DFT results

Calculations on Ga4Mg2Sr (space group Immm, No. 71) with r2SCAN meta-GGA yield a bare plasma frequency ωpl of 4.83 eV, a root-mean-square Fermi velocity of 7.42 ×10⁵ m/s, a product of resistivity and mean free path of 16.7 ×10⁻¹⁶ Ω m², a minimum plasma energy ħω_p of 3.89 eV, a largest principal plasma frequency of 5.43 eV and a ρλ product along the best axis of 13.2 ×10⁻¹⁶ Ω m².
With r2SCAN meta-GGA, we obtain for LaCoGa5 (space group P4/mmm) a bulk modulus B0 of 85 GPa.
With r²SCAN with HSE06 band edges, we obtain for a P monovacancy (VP) in AlGaP2 (space group R3m, No. 160) (site 3a at 0 0 0.62, in the growth that favours it most) (remark: further charges may be stable) a formation energy (charge -3, Fermi level at VBM) of 8.97 eV.
With r2SCAN meta-GGA, we obtain for Hf3CP (space group Cmcm, No. 63) a total DOS at the Fermi energy calculated with SOC of 0.35 per eV per atom and a binding energy per atom relative to free atoms (SOC included) of 6.95 eV per atom.
Calculations on a (11-20)-cut slab of AlW2 (about 13 Å thick ({110} on the underlying cubic axes), with Ge for the outermost Al) with SG4 yield an E_vac − EF of 4.64 eV.
Calculations on Rb2VS3 (space group C2/m) with r²SCAN+rVV10 shifted to the HSE06 gap yield a calculated absorption onset relative to the band gap of 0.15 eV, a direct absorption edge (α = 10 μm⁻¹) of 3.51 eV, a direct optical absorption coefficient α at λ = 589 nm of 0.00 per μm and an ideal solar cell efficiency for a 0.5 μm thick absorber with direct absorption only of 13.0 %.
Calculations on PdSiSe (space group Pca2_1, No. 29) with r2SCAN meta-GGA yield a shear elastic modulus of 61.0 GPa, a Young modulus of 156 GPa, a ν of 0.27, a density ρ of 6.61 g cm⁻³, a hydrostatic bulk modulus of 115 GPa and an A^U of 0.37.
With r²SCAN+rVV10 with HSE06 band edges, we obtain for Bi on the As site (BiAs) in Bi2Ca6AsP (space group P2_1/c, No. 14) a (1+/0) thermodynamic transition level above the valence band edge of 0.12 eV and a (1+/0) thermodynamic transition level below the conduction band edge of 1.25 eV.
With PBEsol+DMFT, we obtain for VWMo2Se5Te3 (space group Pm, No. 6) (at 6 GPa) a largest screened d-shell local moment in the paramagnetic phase of 0.311 Bohr magnetons, a maximum instantaneous local moment of a d shell of 1.864 Bohr magnetons and an effective mass enhancement of 1.136.
With r²SCAN+rVV10, we obtain for amorphous Sc2O3 (remark: a learned potential made the glass; this method failed its lab check; its conductivities tend to be low) a κAF(600 K) of 1.53 W m-1 K-1.
Calculations on PtSbP (space group P2_1/c, No. 14) with r2SCAN meta-GGA yield a bare plasma frequency ωpl of 1.58 eV, a root-mean-square Fermi velocity of 4.81 ×10⁵ m/s, a product of resistivity and mean free path of 97.8 ×10⁻¹⁶ Ω m², a minimum plasma energy ħω_p of 1.46 eV, a largest principal plasma frequency of 1.78 eV and a ρλ product along the best axis of 82.1 ×10⁻¹⁶ Ω m².
With r²SCAN+rVV10, we obtain for Tl6ReCl12 (space group R-3) a normalized first moment of the occupied Cl 3p projected density of states about EF of -2.67 eV.
With r2SCAN meta-GGA, we obtain for TlRuLa3 (space group P6_3/m, No. 176) a real part ε1 of the complex permittivity for 633 nm light of -3.8 and an imaginary permittivity ε″ at 633 nm of 17.
With HSE06 hybrid DFT, we obtain for MnCoLiO4 (space group Imma, No. 74) a calculated Eg^dir of 3.51 eV.
Calculations on Zn on the P site (ZnP) in ZnNaP (space group P4/nmm, No. 129) (in the growth that favours it most) with r²SCAN with HSE06 band edges yield a formation energy (charge -3, Fermi level at VBM) of 6.02 eV.
Calculations on RuAl in contact with 6H-SiC(000-1) with r2SCAN meta-GGA yield an interfacial energy of 2.19 J/m^2.
Calculations on Bi2Sr2O7 (space group Imma, No. 74) (-1% biaxial strain in the (010) plane) with r2SCAN meta-GGA yield a lowest optical-branch frequency at the BZ center (negative for an imaginary mode) of 52.82 cm^-1.
With r2SCAN meta-GGA, we obtain for FeV6Si (space group Pm-3, No. 200) a bare plasma frequency ωpl of 2.66 eV, a root-mean-square Fermi velocity of 2.00 ×10⁵ m/s and a product of resistivity and mean free path of 15.3 ×10⁻¹⁶ Ω m².
With r²SCAN+rVV10, we obtain for a-Si0.12B0.627N0.253:H (17 at.% H, ρ = 1.729 g/cm³) (remark: a learned potential made the glass) a harmonic phonon specific heat at 100 K of 0.241 kJ/(kg K), a harmonic phonon specific heat at 150 K of 0.436 kJ/(kg K), a harmonic phonon specific heat at 200 K of 0.640 kJ/(kg K), a harmonic phonon specific heat at 250 K of 0.835 kJ/(kg K), a harmonic phonon specific heat at 300 K of 1.01 kJ/(kg K) and a harmonic phonon specific heat at 400 K of 1.29 kJ/(kg K).
With HSE06 hybrid DFT, we obtain for La substituting for Zr in reidite (ZrSiO4) (space group I41/a) (1 in 4) a calculated largest energy gap near the Fermi level of 4.876 eV, a calculated gap between the highest occupied and lowest unoccupied levels of 0.477 eV, a total spin magnetic moment of the cell of 1 Bohr magnetons and a largest on-site spin moment of 0.313 Bohr magnetons. As measured, undoped ZrSiO4 (body-centred tetragonal, I41/amd) has a band gap of 6.5 eV (approximate).
With GGA-PBEsol, we obtain for Ag2MgSiOSe3 (space group Cm, No. 8) a density of electronic states g(E) within roughly 0.2 eV on either side of the Fermi level of 0.052 states/eV per atom.
With r2SCAN meta-GGA, we obtain for Mo4V (space group R-3m, No. 166) a reflectance at 450 nm of 58 %, a reflectance at 550 nm of 59 %, a reflectance at 633 nm of 60 % and a reflectance at 650 nm of 61 %.
Calculations on Ni4Y2GeP3 (space group P-4m2, No. 115) with r2SCAN meta-GGA yield an absorptive part ε2 of the interband dielectric function averaged from 800 to 2500 nm of 27.
Calculations on NiAs-type CoSb (space group P63/mmc) with r2SCAN meta-GGA yield a mean atomic volume of 16.7 Å^3/atom. When it is measured, the volume is 17.03 Å³/atom (diffraction).